First-principles data

Task: estimate the PBEsol+DMFT result for RbNiSe2 in C2/c.
Answer: coefficient of the T-linear term in the electronic heat capacity 6.616 mJ/(mol K²)

Task: estimate the PBEsol+DMFT result for SrNi in P63/mmc (remark: doubtful: the k-mesh, or the interpolation on it, may be too coarse).
Answer: coefficient of the T-linear term in the electronic heat capacity 2.634 mJ/(mol K²)

Q: What does PBEsol+DMFT give for B20 CoGe in P213?
A: The coefficient of the T-linear term in the electronic heat capacity is 1.698 mJ/(mol K²).

Task: estimate the PBEsol+DMFT result for a (11-20)-oriented surface of trigonal RuCo2Ag in P3m1 (5.3 Å slab).
Answer: coefficient of the T-linear term in the electronic heat capacity 106.16 mJ/(mol K²)

Task: estimate the PBEsol+DMFT result for hexagonal ScNiZn4 in P-6m2.
Answer: coefficient of the T-linear term in the electronic heat capacity 7.776 mJ/(mol K²)

Q: What does PBEsol+DMFT give for tetragonal Ru2NiAl3 in P4/mmm (using the Ru2RhAl3 cell parameters)?
A: The coefficient of the T-linear term in the electronic heat capacity is 7.470 mJ/(mol K²).

Q: What does PBEsol+DMFT give for rhombohedral V2S3 in R-3c?
A: The coefficient of the T-linear term in the electronic heat capacity is 8.195 mJ/(mol K²).

Task: estimate the PBEsol+DMFT result for orthorhombic NbFeP in Pnma.
Answer: coefficient of the T-linear term in the electronic heat capacity 2.352 mJ/(mol K²)

Task: estimate the PBEsol+DMFT result for monoclinic Ti2Ag in P2/m.
Answer: coefficient of the T-linear term in the electronic heat capacity 18.651 mJ/(mol K²)

Task: estimate the PBEsol+DMFT result for tetragonal CoNi2Ru in I4/mmm.
Answer: coefficient of the T-linear term in the electronic heat capacity 18.912 mJ/(mol K²)

Task: estimate the PBEsol+DMFT result for FeNiAs in P-62m.
Answer: coefficient of the T-linear term in the electronic heat capacity 40.05 mJ/(mol K²)

Q: What does PBEsol+DMFT give for VCo in Pm-3m (-1.5% uniaxial strain along [111])?
A: The coefficient of the T-linear term in the electronic heat capacity is 25.38 mJ/(mol K²).

Task: estimate the PBEsol+DMFT result for orthorhombic HfTi3 in Cmcm.
Answer: coefficient of the T-linear term in the electronic heat capacity 10.428 mJ/(mol K²)

Q: What does PBEsol+DMFT give for monoclinic RuP in C2/m?
A: The coefficient of the T-linear term in the electronic heat capacity is 2.234 mJ/(mol K²).

Q: What does PBEsol+DMFT give for Ti4CoAl3 in Cm?
A: The coefficient of the T-linear term in the electronic heat capacity is 22.256 mJ/(mol K²).

When NbAs2 (C2/m) is measured, the Sommerfeld coefficient is 0.45 mJ/(mol K²) (from the specific heat, on a single crystal).
Task: estimate the PBEsol+DMFT result for monoclinic NbAs2 in C2/m (biaxial ε_∥ = +0.5%, (001) plane).
Answer: coefficient of the T-linear term in the electronic heat capacity 0.531 mJ/(mol K²)